When Mg3 Se2 Te2 Zn1 [R3m] is calculated with r²SCAN, the energy of formation is -1.12 eV per atom.

We ran HSE06 on Fe2 O3 [C2/m] and found that its energy of formation is -1.73 eV per atom. Measurements on Fe2 O3 (α, haematite, corundum type, R-3c) find a formation enthalpy of -822 kJ/mol (298 K).

When C1 Dy2 O1 [R3̄m] is calculated with r²SCAN, the energy of formation is -1.98 eV per atom.

When Hf1 N8 Sn5 [R3̄m] is calculated with PET-OMat-S (machine-learned potential), the energy of formation is -0.12 eV per atom.

We ran PBEsol on In1 N1 Ti3 [Cmmm] and found that its energy of formation is -0.97 eV per atom.

When SrMnSn3 [Pm-3m] is calculated with PBEsol (remark: not the ground state), the energy of formation is -0.14 eV per atom.

We ran PBEsol on LuHf2NbO8 [I-4] and found that its energy of formation is -3.33 eV per atom.

When Ga3 O6 V1 [C2/c] is calculated with r²SCAN+U, the energy of formation is -2.27 eV per atom.

We ran r²SCAN+rVV10 on GeAs2O7 [P21] and found that its energy of formation is -1.44 eV per atom.

We ran r²SCAN on WMo4ReC6 [P-62m] and found that its energy of formation is -0.15 eV per atom.

When Ga1 Ge1 Zr1 [Cmcm] is calculated with r²SCAN, the energy of formation is -0.60 eV per atom.

When Ba1 Mg1 Te2 [R3̄m] is calculated with PET-OMAD-S (machine-learned potential), the energy of formation is -1.24 eV per atom.

We ran mBEEF on Ga1 Ti2 [Immm] (remark: doubtful: it includes the strain energy of another functional's geometry) and found that its energy of formation is -0.40 eV per atom. Measurements on Ga1 Ti2 (P63/mmc) find a formation enthalpy of -117 kJ/mol (powder, 298 K, direct synthesis calorimetry).

We ran r²SCAN+D3(BJ) on Ga1 In1 S2 Te1 [Cc] (remark: doubtful: it includes the strain energy of another functional's geometry) and found that its energy of formation is -0.71 eV per atom.

When Ca1 Mg1 S2 [Cmcm] is calculated with r²SCAN, the energy of formation is -1.97 eV per atom.

When Ba1 Li2 O2 [P3̄m1] is calculated with r²SCAN, the energy of formation is -2.22 eV per atom.

We ran PBEsol on S5 Se3 Sn3 Ti1 [R3m] and found that its energy of formation is -0.56 eV per atom.

When Ir1 Ni4 [I4/mmm] is calculated with SevenNet-l3i5 (machine-learned potential), the energy of formation is 0.08 eV per atom.

When Al2 Ni1 Zn1 [Pnma] is calculated with r²SCAN, the energy of formation is -0.33 eV per atom.

We ran r²SCAN on Sr2YbCu2O4Cl2 [I4/mmm] and found that its energy of formation is -2.31 eV per atom.

We ran r²SCAN on B2 Ba1 Ir1 Rh1 [I4̄m2] and found that its energy of formation is -0.60 eV per atom.

We ran r²SCAN on Si1 Zr2 [P6̄2m] and found that its energy of formation is -0.77 eV per atom. As measured, Si1 Zr2 (tetragonal, I4/mcm) has a formation enthalpy of -208.5 kJ/mol.

We ran r²SCAN+U+rVV10 on Na5MnI8 [Cmmm] and found that its energy of formation is -1.17 eV per atom.

We ran r²SCAN on Ni1 Zn2 [Pnma] and found that its energy of formation is -0.19 eV per atom.

We ran r²SCAN on Cs2Hg2F7 [P-1] and found that its energy of formation is -2.03 eV per atom.

When C2 Ge1 Hf4 Zn1 [P6̄m2] is calculated with PET-MAD-S 1.6 (machine-learned potential), the energy of formation is -0.80 eV per atom.

We ran HSE06 on Al1 Au1 [P2₁3] and found that its energy of formation is -0.32 eV per atom. Experiment gives Al1 Au1 (β) a formation enthalpy of -77.4 kJ/mol.

We ran r²SCAN on As1 Cu1 O3 [R3̄] and found that its energy of formation is -0.95 eV per atom.

When C₁₄H₁₉NO [P2₁] is calculated with r²SCAN+rVV10, the energy of formation is -0.15 eV per atom.

When Si1 Sr1 [Pnma] is calculated with PET-OMat-S (machine-learned potential), the energy of formation is -0.46 eV per atom. When Si1 Sr1 (Cmcm) is measured, the formation enthalpy is -103.4 kJ/mol (powder, 298 K, Knudsen effusion mass spectrometry and weight loss).

When Ca1 K2 O10 Si4 [P1̄] is calculated with r²SCAN, the energy of formation is -2.96 eV per atom.

When Ba1 Na1 O7 Sc1 Si2 [P2₁/m] is calculated with r²SCAN, the energy of formation is -3.20 eV per atom.